Computed values

At the HSE06+D3(BJ) level, Na2HOCl [P4mm, #99] shows a V/N of 14.6 Å³ per atom.
At the PET-OMat-S (machine-learned potential) level, Mn8Sn [I4/mmm, #139] (-1% [001] uniaxial strain) shows a V/N of 11.9 Å³ per atom.
According to r²SCAN+U, Mg3Ni3MnO8 [R-3m] has a V/N of 9.7 Å³ per atom.
According to r²SCAN+rVV10, Ba3AuP [P21/m, #11] has a V/N of 43.6 Å³ per atom.
According to r²SCAN+rVV10, NaAgTeSe3 [P21/m] has a V/N of 26.0 Å³ per atom.
At the r²SCAN level, Sr2MgAl7 [P-4m2] shows a V/N of 22.9 Å³ per atom.
At the r²SCAN+rVV10 level, trigonal Ge4Sb2Te7 shows a V/N of 28.7 Å³ per atom.
According to r²SCAN, Ca3AuN [R-3c, #167] has a V/N of 22.2 Å³ per atom. Experiment gives Ca3AuN (Pm-3m) a volume of 22.42 Å³/atom (diffraction).